DFT results

Y5CS4 in #139 by DFT-r2SCAN -> mean Bader basin volume (Y) 15.0 Å³, mean Bader basin volume (C) 22.6 Å³, mean Bader basin volume (S) 26.6 Å³
beta-Si3N4 in #176, complex of O at the N position and Si on the N site (O_N–Si_N) by DFT-r2SCAN (remark: some electrons of O_N–Si_N(-4) may be the host's own; O_N–Si_N(-4) may not be converged) -> metastable transition level above valence band (-3/-4) 4.41 eV
Sc2S3 in P-1, Zr on Sc's site, site 2i at 0.33 0.84 0.48 by DFT-HSE06 (remark: further charges may be stable) -> transition level above valence band (+1/0) 2.01 eV, transition level below conduction band (+1/0) 0.22 eV
Co3ZnN in Pm-3m by DFT-r2SCAN -> shear modulus 110 GPa, Young's modulus 282 GPa
Ca3Ta3NbN8 in R-3m by DFT-r2SCAN -> quadrupole coupling size (Ta) 476 MHz, highest NQR line (Ta) 102 MHz, field gradient Vzz (Nb) -0.87 ×10²¹ V/m², field gradient's asymmetry (Nb) 0.00, quadrupole coupling size (Nb) 6.77 MHz, highest NQR line (Nb) 1.13 MHz
La2Pt2O5 in P42/m by DFT-r2SCAN -> electron Frohlich coupling 2.18, electron polaron binding 88 meV, electron polaron mass 1.8 m_e, hole Frohlich coupling 3.71, hole polaron binding 153 meV, hole polaron mass 8.2 m_e
CaTaNbO6 in #163 by DFT-r2SCAN -> elastic constant (C11) 275 GPa, elastic constant (C12) 142 GPa, elastic constant (C13) 59.0 GPa, elastic constant (C33) 110 GPa, elastic constant (C44) 44.4 GPa, elastic constant (C15) 13.8 GPa
CuMnCrO4 in #74, (110)-oriented surface, top layer MnCrO2, then 2 O by DFT-r2SCAN -> work function 4.98 eV
Fr2MgSe2 in #72 by r2SCAN+rVV10 -> energy above hull 0.0 meV/atom, density 5.48 g/cm³, formation energy with spin-orbit coupling -1.445 eV/atom
MoSSe in #51, neutral S on the Se site (S_Se), 24-atom supercell by HSE06+D3(BJ) -> calculated widest gap near the Fermi level 1.311 eV, calculated gap between filled and empty levels 1.311 eV; vs experiment: MoSSe (P3m1): optical gap 1.68 eV (film, 1 layer, photoluminescence)
C15H10BF2N3O2 in #2 by r2SCAN+rVV10 -> energy above hull 343 meV/atom, cohesive energy 5.34 eV/atom, density 1.64 g/cm³
ScMoB4 in #71 by DFT-r2SCAN -> field gradient Vzz (Sc) 1.69 ×10²¹ V/m², field gradient's asymmetry (Sc) 0.32, quadrupole coupling size (Sc) 8.97 MHz, highest NQR line (Sc) 1.90 MHz, field gradient Vzz (Mo) -5.45 ×10²¹ V/m², field gradient's asymmetry (Mo) 0.63
FePdS2 in #187, keeping the VPdS2 lattice by DFT-r2SCAN -> net moment 0.62 μB/atom
ZrCo2Zn in #225, neutral Co on the Zr site (Co_Zr), 32-atom cell, chemical potentials of the pure elements by MACE-MPA-0 (machine-learned potential) -> defect formation energy 1.58 eV
ZnBeS2 in #8 by DFT-HSE06 -> calculated band gap 4.08 eV
Nd2Mo2O7 in #88 by r2SCAN+U -> elastic constant (C11) 305 GPa, elastic constant (C12) 136 GPa, elastic constant (C13) 134 GPa, elastic constant (C33) 298 GPa, elastic constant (C44) 88.4 GPa, elastic constant (C66) 86.5 GPa
ZrSi2 in #63, under biaxial strain of -3% in the (001) plane, other dimensions fixed by PET-OMat-S (machine-learned potential) (remark: without LO-TO splitting) -> top optical phonon 449 cm-1
Ti6CN5 in #12 by DFT-r2SCAN -> superconducting gap 0.52 meV, gap spread 57 %, London penetration depth 45 nm, coherence length 150 nm, Sommerfeld coefficient with phonon enhancement 15 mJ/(K² mol of formula units), states of both spins at Fermi level 0.34 per eV per atom
Fr2CrS2 in #72 by r2SCAN with spin–orbit coupling -> orbital moments (spins along a, Cr) -0.042 μB
Ra2CaWO6 in #225 by r2SCAN shifted to the HSE06 gap -> onset of direct absorption at 10 per μm 4.79 eV, direct absorption at 589 nm 0.00 per μm, efficiency of an ideal solar cell 0.5 μm thick by direct absorption 0.0 %
AuSnTe in Pmn21 by r2SCAN+rVV10 -> bulk modulus 73 GPa
Sr5Al9 in #166 by DFT-r2SCAN -> phonon energy below which half of the resistivity at 77 K lies 18 meV
ordered Sr0.5Ca0.5Au in #38 by DFT-r2SCAN -> permittivity at 633 nm (ε1) -5.2, permittivity at 633 nm (ε2) 6.5
Cs2AgBiBr6 double perovskite by DFT-r2SCAN -> isotropic shear modulus 9.53 GPa, isotropic Young's modulus 25.3 GPa, isotropic Poisson's ratio 0.329, elastic constant C11 41.3 GPa, elastic constant C12 16.5 GPa, elastic constant C13 16.5 GPa; vs experiment: Young's modulus 22.6 GPa, C11 40.2 GPa (single crystal, 293 K, Brillouin light scattering), C12 17.6 GPa (by inelastic x-ray scattering, on a single crystal)